Simulation summary

According to r²SCAN+rVV10, triclinic C12H10ClIN2 [P-1] has a conduction-band effective mass of 4.30 m_0.
At the r²SCAN+SOC level, valence-band holes in monoclinic ZnBaAs2O7 [P21/c] (remark: The holes are so heavy that they may hop rather than move in bands, which the calculation assumes) shows a Seebeck coefficient S at T = 900 K and doping concentration 1e+18 cm⁻³ of 820 μV/K, a Seebeck coefficient S at T = 900 K and doping concentration 1e+19 cm⁻³ of 622 μV/K, a Seebeck coefficient S at T = 900 K and doping concentration 1e+20 cm⁻³ of 423 μV/K and a Seebeck coefficient S at T = 900 K and doping concentration 1e+21 cm⁻³ of 224 μV/K.
According to r²SCAN, zirconium nickel tin half-Heusler has a largest linear electro-optic coefficient of 1.68 pm/V, a max. electro-optic FOM (n³r) of 143 pm/V, a maximum n³r/ε with ε along the applied field of 5.79 pm/V and an index of refraction (n) of 4.397.
At the HSE06 level, tetragonal AlCd2AgS4 [I-42m] shows a calculated direct gap E_g^dir of 2.50 eV and a calculated electronic band gap E_g with SOC included of 2.46 eV.
At the r²SCAN level, monoclinic Sc6GeP2Te3 [C2/m] shows a colour parameter L* of 67, a color coordinate a* of 3, a colour coordinate b* of 2 and a C* value in CIELAB color space of 4.
At the r²SCAN+rVV10 level, glassy 74HfO2–18SiO2–8MgO (mol%) (remark: a learned potential made the glass) shows a constant-volume specific heat (harmonic approximation, 500 K) of 0.374 J/g·K and a constant-volume specific heat (harmonic approximation, 600 K) of 0.389 J/g·K.
At the r²SCAN level, orthorhombic V3Ta3B4 [Amm2] shows a real part of the dielectric constant at a wavelength of 633 nm of 3.4 and an imaginary part of the dielectric function at 633 nm of 23.
According to r²SCAN, tetragonal aluminum tantalate [I41/a] has an energy separation ΔE to the next valence band of 0.00 eV.
According to r²SCAN, a (100)-oriented surface of monoclinic Mn2Y2B2C [C2/m] (top layer a half layer of C, then Y) has a workfunction of 3.05 eV.
According to r²SCAN+rVV10, orthorhombic BiBaSb [Cmcm] has a Sb 5s PDOS per atom integrated over occupied states of 1.8, a centroid of the occupied Sb 5s PDOS (E_F = 0) of -9.36 eV, a Sb 5p PDOS per atom integrated over occupied states of 3.9 and a centroid of the occupied Sb 5p PDOS (E_F = 0) of -2.69 eV.
At the r²SCAN level, RhAu7 [Fm-3m] shows a magnetic moment per atom of 0.00 μB per atom.
According to r²SCAN, Ba2MnN3 [Cmce] has a main component V_zz of the EFG tensor at Mn of 1.05 ×10²¹ V/m², a (V_xx − V_yy)/V_zz at the Mn site of 0.86, a size of the Mn NMR quadrupolar coupling C_Q of 8.40 MHz and a position of the highest-frequency peak in the manganese NQR spectrum of 2.27 MHz.
At the r²SCAN level, trigonal Pd3Ni2 [P-3m1] shows a largest atomic magnetic moment of 1.11 μB, a spontaneous magnetization of 0.00 T, an absolute DOS spin polarization at E_F of 0.00 % and an energy of the lowest non-ferromagnetic order relative to the ferromagnetic state of -6 meV per magnetic atom.
At the PBEsol level, triclinic Zn2Ge2P2SbAs [P1] (remark: without LO-TO splitting) shows an ω_max(Γ) of 360 cm⁻¹.
According to r²SCAN with HSE06 band edges, the V_O defect in monoclinic GaCuOS [P21/c] (in the growth that favours it most) has a formation energy for E_F in the middle of the band gap of 2.00 eV.
According to r²SCAN+U with the gap of HSE06, with independent particles, Cu2FeGeS4 [I-42m] (gap: HSE06, wavelength: 193, period: 100, width: 30, height: 150) has an index of refraction of the film at 193 nm of 2.47 and a 193 nm k value of the film of 1.37.
At the HSE06 level, CaTi2O4-type magnesium chromite shows a calculated direct gap E_g^dir of 4.22 eV. In the lab, MgCr2O4 (Fd-3m) shows a band gap of 3.47 eV (nanostructure, UV-vis absorbance).
According to r²SCAN+rVV10 with HSE06 band edges, the Cu2WS4(001)/Si(100) heterojunction has a ΔE_v (film relative to the substrate) of -0.663 eV and a ΔE_c (film relative to the substrate) of 0.523 eV.
At the AM05 level, tetragonal Mo2W4NbTa [P-4m2] shows an electronic density of states near the Fermi level (within about 0.2 eV) of 0.408 states/eV per atom.
At the r²SCAN shifted to the HSE06 gap level, Ba4Cr2NbS9 [P321] shows an ordinary refractive index at 589 nm of 2.60 and a n (E ∥ c, λ = 589 nm) of 3.25.
At the r²SCAN+rVV10 level, the TmIn3(111)/InGaN2(010) [wurtzite (10-10)] interface shows a minimum distance across the interface d_min of 2.18 angstrom and a dipole-induced potential shift at the interface of -0.11 eV.
According to DD-RSH-CAM, Ga2AsPO6 [R3m] has a calculated direct band gap of 5.449 eV.
According to PBEsol, the S_Se defect in chalcopyrite copper gallium diselenide [I-42d] (1 in 16) has a substitution energy E_sub of -0.29 eV.
At the r²SCAN+rVV10 with HSE06 band edges level, the V_Cu defect in triclinic CuP10 [P-1] (site 2i at 0.23 0.12 0.47, in the growth that favours it most) (remark: further charges may be stable) shows an E_f(q = +1, E_F = E_VBM) of 0.46 eV and an E_f(q = -1, E_F = E_VBM) of 1.48 eV.
According to r²SCAN+rVV10, rhombohedral Ga3NaTe5 [R32] has an electron density-of-states effective mass of 3.0 m_0, a N_c at 300 K of 1.3e+20 cm^-3, an energy separation between the two lowest conduction bands of 0.01 eV, a hole mass of 1.3 m_0, a hole DOS effective mass of 2.2 m_0 and a VB effective density of states at 300 K of 8e+19 cm^-3.
According to r²SCAN, hexagonal GaPtMg [P63/mmc] has a main component V_zz of the EFG tensor at Mg of -0.05 ×10²¹ V/m², a (V_xx − V_yy)/V_zz at the Mg site of 0.00, a main component V_zz of the EFG tensor at Ga of 11.4 ×10²¹ V/m² and a (V_xx − V_yy)/V_zz at the Ga site of 0.00.
At the r²SCAN+rVV10 level, AcHICl [R3m] shows a hull distance of 13 meV atom⁻¹, a cohesion energy of 4.09 eV per atom, a mass density of 5.70 g cm⁻³ and a formation energy per atom including spin-orbit coupling of -1.849 eV per atom.
According to PBEsol, monoclinic HgAu4Hf [C2/m] has an average distance from the Hg site to its 10 nearest neighbors of 2.938 angstrom.
According to HSE06, the N_Se defect in chalcopyrite silver gallium selenide has a charge-state transition level (1-/0) referenced to the VBM of 0.13 eV and a charge-state transition level (1-/0) under the CBM of 1.31 eV.
At the HSE06+BSE level, monoclinic Sc2S2O6ClF [Pm] (on the lattice of Sc2Se2O6ClF) shows a binding energy of the lowest Q = 0 exciton of 1.315 eV, a first bright exciton energy E_X of 3.996 eV and an index of refraction n at a wavelength of 589 nm accounting for electron-hole attraction of 1.919.
At the HSE06 level, K2Li2HfS4 [C2/m] (on the lattice of K2Li2HfSe4) shows a bulk modulus B of 19 GPa.
According to r²SCAN+U, cubic ScMnSr2O6 [Fm-3m] has a mean net atomic charge of Sr from Bader analysis of 1.63 e, a mean net atomic charge of Mn from Bader analysis of 2.04 e, a mean net atomic charge of Sc from Bader analysis of 2.06 e and a mean net atomic charge of O from Bader analysis of -1.23 e.